Calculated properties

Crystal & Case & Functional & Calculated band gap [eV] & observed \\
\hline
2H-molybdenum ditelluride & start: r²SCAN & GW (G₀W₀@r2SCAN) & 1.06 & band gap = 0.83 eV (2H hexagonal) \\
parawollastonite-type cadmium metasilicate & +1% uniaxial strain along [010] & PBEsol+D3 & 2.65 & unstrained CdSiO3 (P21/c): band gap = 5.1 eV (powder, 10 K, synchrotron UV-VUV luminescence excitation edge) \\